First-principles data

BiKO₂ (C2/c), (010) facet, K termination above Bi, from the bulk band edges by r2SCAN => surface ionisation energy 3.94 eV
Sn₃Ga₄AgSr₂ (P4̄m2) by r2SCAN => width of the hyperbolic frequency range 0.21 eV, mean imaginary dielectric constant ε₂ due to interband transitions at wavelengths of 800 to 2500 nm 33
Rb₂Bi₂Se₃O₉F₂ (Cm), O-site N, site at 0.94 0 0.42, multiplicity 2, Wyckoff letter a by r2SCAN with HSE06 band edges => (0/−) level relative to the valence band maximum 1.49 eV, (0/−) level's depth below the conduction band minimum 3.04 eV
NiHf₂P₂ (P6₃/mmc) by r2SCAN => resistivity × MFP, worst axis 44.9 ×10⁻¹⁶ Ω m²
RuFeLaBaO₆ (P4̄2c) by PBEsol (remark: doubtful) => relative energy vs. I4̄ ordering -6.374 meV/atom
PbHf₃ (Pm3̄m) by HSE06 => ΔE_f -0.04 eV atom⁻¹
GdSi (Pnma) by r2SCAN+rVV10 (remark: in its own antiferromagnetic order) => total magnetic moment per atom 0.00 μB per atom; vs experiment: saturation moment per atom 3.65 μB (single crystal, in a saturating field, 4.2 K, pulsed-field magnetization up to 40 T)
Ir₂Ti₃Ge₃ (P6̄2m) by r2SCAN => D(E_F) with spin-orbit interaction 0.44 per eV per atom
LuP3O9 (Cc) by r2SCAN => electronic band gap at the r2SCAN level without SOC 6.39 eV
PtTa (P4/mmm) by LDA => lowest optical phonon frequency at Γ (imaginary shown as negative) 120.0 cm-1
BiTeF (P3m1), under uniaxial strain of +1.6% in the [112̄0] direction by r2SCAN+D3(BJ)-ATM+SOC => cell volume per atom 25.2 Å³/atom
AlLiK₂P₂ (Ibam), vacancy on the K sublattice, at the allowed chemical potentials that minimize its formation energy by r2SCAN with HSE06 band edges (remark: further charges may be stable) => defect formation energy at mid-gap 0.04 eV